Calculated properties

Q: What does PET-OMat-S (machine-learned potential) give for L12 scandium trialuminide in Pm-3m (+0.8% isotropic strain within the (111) plane)?
A: The cell volume per atom is 17.5 A^3/atom.

Task: estimate the PBE result for cubic caesium lead triiodide.
Answer: cell volume per atom 52.6 A^3/atom
Measurements on CsPbI3 (Pnma) find a volume of 47.46 Å³/atom (295 K, diffraction).

Q: What does r2SCAN+U give for Mn2FeMoO6 in P1?
A: The cell volume per atom is 11.2 A^3/atom.

Task: estimate the PET-OMAD-S (machine-learned potential) result for CuAgAl2S4 in I-4.
Answer: cell volume per atom 19.3 A^3/atom

Q: What does r2SCAN give for TaNiH2 in Cmcm?
A: The cell volume per atom is 8.4 A^3/atom.

Q: What does rev-vdW-DF2 give for ordered NI0.5Br0.5O3 in P1?
A: The cell volume per atom is 17.9 A^3/atom.

Task: estimate the r2SCAN+rVV10 result for TiSI in Pmmn.
Answer: cell volume per atom 25.0 A^3/atom

Q: What does RPBE give for K2AlF5 in P4/mmm?
A: The cell volume per atom is 17.8 A^3/atom.
Measurements on it find a volume of 16.45 Å³/atom (diffraction).